r2SCAN with the coupling to phonons run on B1 InP, spin-orbit: if heavy finished: Sommerfeld coefficient γ in r2SCAN, with any correction for spin-orbit coupling = 5.54 mJ/(mol K²)
r²SCAN run on VO [Pmmn] finished: net moment = 0.00 μB/atom
r²SCAN run on Sc2O2Se [P-3m1] finished: lattice constant a = 3.589 Å, lattice constant c = 6.463 Å, density = 4.627 g/cm³, mean distance to the nearest neighbour = 2.270 Å, shortest distance from O to its first shell of neighbours = 2.134 Å, longest distance from O to its first shell of neighbours = 2.136 Å
r2SCAN+U run on monoclinic Ba2LaMoO6 [P2_1/c, #14] finished: rms displacement along one axis at 0 K (Ba) = 0.040 Å, rms displacement along one axis at 0 K (La) = 0.032 Å, rms displacement along one axis at 0 K (Mo) = 0.032 Å, rms displacement along one axis at 0 K (O) = 0.067 Å
GGA-PBEsol run on cubic MgO2 [Pa-3, #205], under biaxial strain of -4.5% in the (001) plane, other dimensions fixed finished: energy relative to the unstrained cell = 44.97 meV/atom, mean in-plane stress, positive in tension = -18.86 GPa
r2SCAN+rVV10 run on tetragonal ordered FeSe0.5S0.5 [P4mm, #99] finished: electron mass (in the ab plane) = 1.7 m_e, electron mass (along c) = 2.2 m_e
HSE run on Sn6TaOF15 [Cc] finished: computed band gap = 4.77 eV
r²SCAN run on V5Ge3 [I4/mcm], no spin finished: volume = 13.6 Å³/atom; vs lab value: V5Ge3 (P63/mcm): volume 14.23 Å³/atom (diffraction)
HSE run on tetragonal Ca4MnO5 [I4/m, #87] finished: sizes of the largest moments within atomic spheres (Mn) = 4.34 μB
HSE run on Ta12MoO33 [C2] finished: computed least direct gap = 4.17 eV, computed band gap with spin-orbit coupling = 3.80 eV, density = 7.32 g/cm³, energy above competing phases = -19 meV/atom
r2SCAN+rVV10 run on Fd-3m Si(110)/P-31m SrSb2O6(11-20) interface, fit 2 finished: work of separation = 2.75 J/m², shortest distance across = 1.67 Å, interface dipole = 0.503 eV
HSE run on hexagonal La2O3, In_i diffusion, q = +1 finished: migration barrier (within the (0 0 1) plane) = 0.62 eV